Calculated properties

## cubic Mn (elemental manganese) (space group Im-3m)
r2SCAN results
mean atomic volume: 15 A^3/atom
measured: Mn (I-43m): volume = 12.20 Å³/atom (diffraction)

## Ga5N2PSb2 (space group R3m), at 7.5 GPa
r2SCAN results
mean atomic volume: 17 A^3/atom

## tetragonal CuAl3As2S2 (space group P-4m2)
LDA results
mean atomic volume: 20 A^3/atom

## LiBaSb (space group P63/mmc)
r2SCAN+rVV10 results
mean atomic volume: 32 A^3/atom
measured: volume = 31.22 Å³/atom (293 K, diffraction)